Al2ScN3 [No. 44] by DD-RSH-CAM → calculated lowest direct band-gap energy E_dir 4.347 eV
γ-GaSe by DFT-LDA → calculated lowest direct band-gap energy E_dir 0.755 eV; vs observed: band gap 2.0 eV
BiBr3 [No. 148] by LDA (VWN) → calculated lowest direct band-gap energy E_dir 2.710 eV
CH3N3O2Se [P-1] by DFT-LDA → calculated lowest direct band-gap energy E_dir 3.487 eV